DFT results

Formula	Space group	Case	observed	Functional	Remark	Result
Tl2RhBr6	Fm-3m	-	-	r2SCAN+rVV10	-	electric field gradient Vzz at Tl 0.00 ×10²¹ V/m²; electric field gradient Vzz at Rh 0.00 ×10²¹ V/m²; electric field gradient Vzz at Br 37.5 ×10²¹ V/m²; ηQ(Br) 0.00; Br quadrupolar coupling constant CQ (absolute value) 280 MHz; Br NQR frequency ν_NQR (highest line) 140 MHz
rhombohedral CsKRbBiF₆	R3	-	-	SevenNet-l3i5 (machine-learned potential)	-	incompressibility 25 GPa
Sn6TeSe2S3	C2/m	-	-	r2SCAN+rVV10	-	absorptive part of the interband relative permittivity at 0.5 eV 5.0; absorptive part of the interband relative permittivity at 0.75 eV 8.7; absorptive part of the interband relative permittivity at 1 eV 11; absorptive part of the interband relative permittivity at 1.25 eV 14; absorptive part of the interband relative permittivity at 1.5 eV 20; absorptive part of the interband relative permittivity at 2 eV 27
rhombohedral Na₉CoGe₆O₁₈	R3̄	-	-	a learned potential, harmonic, on a structure that the potential relaxed and DFT didn't	-	frequency of the softest zone-centre optic mode with a machine-learning interatomic potential (negative when imaginary) -107 cm⁻¹; ML-potential frequency of the top Gamma-point phonon excluding the LO shift 918 cm⁻¹; minimum phonon frequency over cell-doubling q-points with a machine-learned interatomic potential (negative values denote imaginary frequencies) -110 cm⁻¹; frequency of the most unstable phonon mode with a machine-learned interatomic potential (negative, or 0 if all modes are stable) -110 cm⁻¹; upper limit of the phonon spectrum predicted by an ML potential 941 cm⁻¹
triclinic terbium rhodium bromide (Tb₆RhBr₁₀)	P1̄	-	-	r2SCAN+rVV10 shifted to the HSE06 gap	-	principal refractive index at 589 nm (14° from a) 1.74; n (λ = 589 nm, E at 36° to c) 2.04; principal refractive index at 589 nm (56° from b) 2.28
monoclinic Ca₃La₆BC₂Sn₃	C2/m	-	-	PBEsol	-	density of states N(E) averaged over approximately EF ± 0.4 eV 0.472 states/eV per atom
LuCuS2	P3m1	at 600 K	-	r2SCAN	-	frequency at 50% cumulative lattice thermal conductivity for 100 nm grains 48 cm⁻¹; frequency at 90% cumulative lattice thermal conductivity for 100 nm grains 90 cm⁻¹
orthorhombic CsAu₂SbSe₄	I222	-	-	r2SCAN+rVV10 shifted to the HSE06 gap	-	refractive index along the a axis at 589 nm 3.22; nb(589 nm) 3.19; refractive index at 589 nm for light polarized along c 2.90
monoclinic tantalum oxide (TaO₂)	P2₁/c	(100) slab, top layer O, then Ta	-	r2SCAN	-	surface energy γ 1.4 J/m²
Na(110) (Im3̄m) deposited on Nb₂₁S₈(110) (I4/m)	-	-	-	r2SCAN+rVV10	-	work of separation 1.20 J/m²; shortest nearest-neighbour distance across the interface 3.03 Å; work function of Na minus that of Nb₂₁S₈ -0.673 eV
orthorhombic niobium platinum silicide (Nb₂PtSi₂)	Immm	-	-	OFR2	-	density of states N(E) averaged over approximately EF ± 0.2 eV 0.353 states/eV per atom
rhombohedral yttrium indium aluminum nitride (Y₂In₂AlN₅)	R3̄m	[0001]–[112̄0] shear strain: +1.5%	-	HISS	-	calculated VBM–CBM gap 3.0 eV
CsYbBr3	Pm-3m	holes	-	r2SCAN+SOC	The undoped crystal's own electrons and holes change the coefficient by 10 μV/K or more up to 10¹⁸ per cm³ at 300 K, up to 10²⁰ at 600 K and up to 10²¹ at 900 K, and the second set's often at heavier doping and lower temperature too. Those values, of which some even have their sign reversed, hang on the gap, and on giving electrons and holes the same relaxation time. r2SCAN usually makes a gap too narrow. HSE06 gives these bands a gap of 2.36 eV; The holes are so heavy that they may hop rather than move in bands, which the calculation assumes	600 K Seebeck coefficient when doped to 1e+18 carriers per cubic centimeter -315 μV K⁻¹; 600 K Seebeck coefficient when doped to 1e+19 carriers per cubic centimeter -357 μV K⁻¹; 600 K Seebeck coefficient when doped to 1e+20 carriers per cubic centimeter 61 μV K⁻¹; 600 K Seebeck coefficient when doped to 1e+21 carriers per cubic centimeter 292 μV K⁻¹
tetragonal barium silver mercury oxide (BaAg₂Hg₂O₄)	P4/nbm	-	-	r2SCAN	-	calculated VBM–CBM gap 1.5 eV
Sc6RhIr5	Cmmm	-	-	r2SCAN	-	absorptive part of the interband relative permittivity at 0.5 eV 95; absorptive part of the interband relative permittivity at 0.75 eV 89; absorptive part of the interband relative permittivity at 1 eV 61; absorptive part of the interband relative permittivity at 1.25 eV 39; absorptive part of the interband relative permittivity at 1.5 eV 23; absorptive part of the interband relative permittivity at 2 eV 11
monoclinic barium titanium oxide (Ba₂TiO₄)	P2₁/c	-	-	BLYP	-	lattice parameter a 6.312 Å; unit-cell edge length b 7.824 Å; length of lattice vector c 12.141 Å; beta 117.63 degrees
orthorhombic barium niobium fluoride (Ba₃NbF₁₀)	Cmcm	-	-	r2SCAN	-	shortest Nb–F bond length 2.01 Å; shortest Ba–F bond length 2.61 Å
monoclinic cerium scandium hafnium phosphide (Ce₃ScHf₂P₆)	C2/m	-	-	r2SCAN	-	electric field gradient Vzz at Sc -0.69 ×10²¹ V/m²; ηQ(Sc) 0.08; Sc quadrupolar coupling constant CQ (absolute value) 3.67 MHz; Sc NQR frequency ν_NQR (highest line) 0.786 MHz; electric field gradient Vzz at Hf -2.68 ×10²¹ V/m²; ηQ(Hf) 0.10
trigonal calcium nickel manganese oxide (Ca₂NiMnO₆)	P312	-	-	r2SCAN+U	-	electric field gradient Vzz at Ni 1.38 ×10²¹ V/m²; ηQ(Ni) 0.00; Ni quadrupolar coupling constant CQ (absolute value) 5.40 MHz; Ni NQR frequency ν_NQR (highest line) 2.70 MHz; electric field gradient Vzz at Mn -1.72 ×10²¹ V/m²; ηQ(Mn) 0.00
triclinic Ca₂ZrTiSi₂O₁₀	P1̄	300 K	-	r2SCAN	-	upper cut-off frequency enclosing 50% of the integrated spectral thermal conductivity κ(ω) 92 cm⁻¹; upper cut-off frequency enclosing 90% of the integrated spectral thermal conductivity κ(ω) 491 cm⁻¹
In5SnBi	P4/mmm	-	-	r2SCAN	-	absorptive part of the interband relative permittivity at 0.5 eV 145; absorptive part of the interband relative permittivity at 0.75 eV 97; absorptive part of the interband relative permittivity at 1 eV 78; absorptive part of the interband relative permittivity at 1.25 eV 53; absorptive part of the interband relative permittivity at 1.5 eV 36; absorptive part of the interband relative permittivity at 2 eV 18
orthorhombic CdH₂SeBr₂	Cmc2₁	-	-	r2SCAN+rVV10 shifted to the HSE06 gap	-	long-wavelength limit of the optical refractive index n∞ 1.96; optical dielectric constant 3.86; n at 589 nm 2.02; birefringence Δn at long wavelengths 0.089; birefringence value (Δn) at λ = 589 nm 0.095; Abbe number Vd 23
hexagonal Sc₄SiN₂S	P6̄m2	-	-	r2SCAN	-	absorption cross section per particle volume (C_abs/V) for a small sphere immersed in water, 400 to 700 nm 23 μm²/μm³; absorption cross section per particle volume (C_abs/V) for a small sphere immersed in water, 700 to 1350 nm 5.3 μm²/μm³
Ag2Zn3In3	R32	on the lattice of Ag2Zn3Al3	-	r2SCAN	-	density of states N(E) averaged over approximately EF ± 0.2 eV 0.138 states/eV per atom
LaV(PO4)2	C2	-	-	r2SCAN+U	-	average phonon frequency of the La atoms 116 cm⁻¹; average phonon frequency of the V atoms 304 cm⁻¹; average phonon frequency of the P atoms 641 cm⁻¹; average phonon frequency of the O atoms 507 cm⁻¹
tetragonal calcium iron tin oxide (CaFeSn₂O₆)	P4₂/nmc	-	-	r2SCAN+U shifted to the HSE06 gap	-	calculated absorption onset relative to the band gap 1.77 eV; lowest photon energy with direct absorption coefficient α_dir ≥ 10 μm⁻¹ 4.24 eV; direct absorption coefficient at 589 nm 0.078 per μm; ideal PCE at 0.5 μm absorber thickness (direct transitions only) 3.6 %
rhombohedral strontium iridium boride (SrIr₁₂B₆)	R3̄m	-	-	r2SCAN	-	mean imaginary part of the interband dielectric function from 800 to 2500 nm 37
hexagonal strontium manganese oxide (SrMnO₃)	P6₃mc	-	SrMnO3 (P63/mmc): volume = 11.64 Å³/atom (diffraction)	r2SCAN+U	-	average volume per atom 13 Å^3/atom
monoclinic cesium niobium hydride (Cs₃NbH₈)	Cm	-	-	r2SCAN	-	electron density-of-states effective mass 1.5 m_e; NC (300 K) 4.4e+19 cm⁻³; energy of the next conduction band above the lowest one 1.97 eV; hole mass 7.1 m_e; effective hole mass for density of states calculations 10 m_e; 300 K effective density of valence-band states NV 7.9e+20 cm⁻³
rhombohedral CsBO₂	R3̄c	-	-	r2SCAN	-	average phonon frequency of the Cs atoms 64 cm⁻¹; average phonon frequency of the B atoms 893 cm⁻¹; average phonon frequency of the O atoms 481 cm⁻¹
rhombohedral strontium lanthanum ruthenium oxide (SrLa₂RuO₆)	R3̄	-	-	GW (G0W0 from r2SCAN)	doubtful	calculated maximum gap around the Fermi energy 1.718 eV
Mn2Te3O8	C2/c	-	-	r2SCAN	-	modulus of elasticity in shear 25 GPa; Young's modulus E 62 GPa